We ran r2SCAN meta-GGA on RbZnBe3F9 (P-6c2) and found that its largest thickness-shear coupling k² is 0.6 %, its maximum effective transverse piezoelectric coefficient e31,f is 0.11 C/m2 and its highest piezoelectric harvester figure of merit is 0.3 GPa.
We ran r2SCAN + SOC on holes in NbP2 (C2/m) (remark: The undoped crystal's own electrons and holes change the coefficient by 10 μV/K or more up to 10²⁰ per cm³ at 300 K, up to 10²¹ at 600 K and up to 10²¹ at 900 K, and the second set's often at heavier doping and lower temperature too. Those values, of which some even have their sign reversed, hang on the overlap, and on giving electrons and holes the same relaxation time. r2SCAN can close a real gap. HSE06 gives these bands no gap) and found that its max. power factor/τ (T = 300 K) is 5.6 ×10¹⁰ W/(m K² s), its max. power factor/τ (T = 600 K) is 19 ×10¹⁰ W/(m K² s) and its max. power factor/τ (T = 900 K) is 31 ×10¹⁰ W/(m K² s).
When IrTi4Al5 (P4/mmm) is calculated with HISS, the calculated bandgap is 0.00 eV.
When Pb3SnSe4 (110) (P4/mmm) (12.1 Å film) is calculated with HSE06 hybrid DFT, the calculated bandgap is 1.33 eV.
When Mg4Rh7Ge6 (Im-3m) is calculated with r2SCAN meta-GGA (remark: metallic, and in good metals electrons carry most of the heat), the Pugh's ductility index (B/G) is 2.46, the longitudinal acoustic velocity is 5.34 km/s, the vt is 2.74 km/s, the average speed of sound is 3.07 km/s, the θD is 367 K and the theoretical minimum κL is 0.97 W/mK.
When HfCl3Br (Pmn21) is calculated with HSE06+D3(BJ), the lowest zone-centre optic mode frequency (negative when imaginary) is 32.72 cm^-1.
When K2Mn(SeO4)2·2H2O (P-1) is calculated with r2SCAN+U, the energy separation to the next valence band of the same spin is 0.02 eV.
We ran r2SCAN+rVV10 on Ba2YAg5Se6 (C2/m) and found that its bulk modulus B0 is 54 GPa.
When SrCu2Sn2 (I4/mmm) is calculated with r2SCAN meta-GGA, the DOS at the Fermi level is 0.31 per eV per atom.
When Ti6AlSi (P-6m2) is calculated with r2SCAN meta-GGA, the near-Fermi-level density of states (DOS, window half-width ≈ 0.2 eV) is 0.661 states/eV per atom.
We ran r2SCAN+rVV10 on FrLiCdTe2 (I-4m2) and found that its E_f is -1.04 eV atom⁻¹.
We ran r2SCAN meta-GGA on Sc4MgCuGa2 (R-3m) and found that its Re(ε) at 633 nm is 1.3 and its ε″(633 nm) is 22.
When the vacancy-P pair (V(Si)–P(Si)) in 4H-SiC (P63mc) is calculated with HSE06 hybrid DFT (remark: P_Si–v_Si can rearrange into a lower defect), the magnetic moment (q = -1) is 2 μ_B, the magnetic moment (q = -2) is 1 μ_B and the magnetic moment (q = -3) is 0 μ_B.
We ran r2SCAN meta-GGA on Y2Ni2Ir2P3 (I-4m2) and found that its modulus of rigidity (G) is 85.9 GPa, its Young's modulus is 221 GPa, its Poisson's coefficient ν is 0.29, its volumetric mass density is 9.04 g/cc, its K is 172 GPa and its universal anisotropy factor AU is 0.32.
When (C10H10N2I)(PF6) (C2/m) is calculated with r2SCAN+rVV10, the electron density-of-states effective mass is 6.9 m_0, the effective DOS Nc (T = 300 K) is 4.5e+20 per cm³, the splitting between the lowest and second-lowest conduction bands is 0.12 eV, the effective mass of a hole (m*h) is 1.8 m_0, the density of states effective mass of holes is 3.5 m_0 and the VB effective density of states at room temperature is 1.7e+20 per cm³.
When ordered Hf0.5Zr0.5O2 (I-4m2) is calculated with r2SCAN meta-GGA, the atomic volume is 14.1 A^3/atom.
When δ′-NbN (+3% uniaxial strain along [11-20], other dimensions held) is calculated with rev-vdW-DF2, the near-Fermi-level density of states (DOS, window half-width ≈ 0.2 eV) is 0.218 states/eV per atom and the average Fermi velocity is 4.385 10⁵ m/s.
We ran r2SCAN meta-GGA on Ca2CuAg (P21/m) and found that its Drude plasma energy ħΩ_p is 4.84 eV, its r.m.s. Fermi speed is 6.27 ×10⁵ m/s, its product of resistivity and mean free path is 14.3 ×10⁻¹⁶ Ω m², its lowest Drude plasma frequency is 4.13 eV, its maximum plasma energy ħω_p is 5.80 eV and its product of bulk resistivity and mean free path (ρ0λ) along the optimal axis is 10.5 ×10⁻¹⁶ Ω m².
We ran r2SCAN+U on NaMnGe2O6 (11-1) (C2/c) (terminated by NaO over Ge) and found that its surface formation energy is 0.82 J m-2.
We ran r2SCAN meta-GGA on Fe2CoAlC (P4/mmm) and found that its interband part of Im ε(ω) at a photon energy of 3 eV is 11 and its interband part of Im ε(ω) at a photon energy of 5 eV is 10.
When Co on Mo's site in 2H-MoS2 (P63/mmc) is calculated with DD-RSH-CAM, the E(-/0) - E_VBM is 0.36 eV, the E_CBM - E(-/0) is 1.11 eV, the E(2-/-) - E_VBM is 0.95 eV and the E_CBM - E(2-/-) is 0.52 eV.
We ran PET-MAD (a learned potential that was trained on r2SCAN), at its own relaxed structure and not DFT's on B2 ScRu (Pm-3m) and found that its atomic volume is 16.3 A^3/atom. In experiments on ScRu (Pm-3m), the volume is 16.43 Å³/atom (diffraction).
When Cs4NdPm3Se8 (R-3m) is calculated with r2SCAN+rVV10, the valence-band separation Ev1 − Ev2 is 0.00 eV.
When Mg8Ag6Al (R-3) is calculated with r2SCAN meta-GGA, the dip position in the reflection spectrum is 480 nm and the reflectance R(λ_dip) is 60 %.
We ran r2SCAN+D3(BJ) on Sc2BiSbSe6 (Cm) and found that its atomic volume is 25.9 A^3/atom.
When Ba3GeSe5 (I4/mcm) is calculated with GGA-PBEsol, the lowest zone-centre optic mode frequency (negative when imaginary) is 28.76 cm^-1.
We ran r2SCAN + SOC on cubic antiperovskite Ca3GeO (Pm-3m) (remark: The undoped crystal's own electrons and holes change the coefficient by 10 μV/K or more up to 10¹⁹ per cm³ at 600 K and up to 10¹⁹ at 900 K, and the second set's often at heavier doping and lower temperature too. Those values hang on the gap, and on giving electrons and holes the same relaxation time. r2SCAN usually makes a gap too narrow. HSE06 gives these bands a gap of 0.44 eV) and found that its intrinsic carrier concentration at room temperature is 7.3e+16 per cm³, its intrinsic carrier concentration at 600 K is 1.7e+18 per cm³ and its intrinsic carrier concentration at 900 K is 7.5e+18 per cm³.
We ran r2SCAN meta-GGA on Au4InSb2 (P-1) and found that its Au 5d orbital occupancy per atom is 9.7, its occupied Au 5d band centre relative to EF is -4.73 eV, its In 5s orbital occupancy per atom is 1.4, its occupied In 5s band centre relative to EF is -5.48 eV, its In 5p orbital occupancy per atom is 2.0 and its occupied In 5p band centre relative to EF is -3.75 eV.
When ZnB2O4 (010) (C2/c) (terminated by 2 O over Zn and 2 B, from the bulk band edges) is calculated with r2SCAN meta-GGA, the surface ionisation energy is 8.21 eV.
We ran SG4 on Al6Te5Se3 (Pm) (remark: doubtful: it includes the strain energy of another functional's geometry) and found that its E_f is -0.42 eV atom⁻¹.
When Rb3AgCu2F9 (P-1) is calculated with r2SCAN+U, the shortest Cu–F distance is 1.87 Å, the shortest Ag–F distance is 2.12 Å and the shortest Rb–F distance is 2.87 Å.
We ran r2SCAN+U on CaPbCoF6 (P-31c) and found that its energy separation to the next valence band of the same spin is 0.00 eV.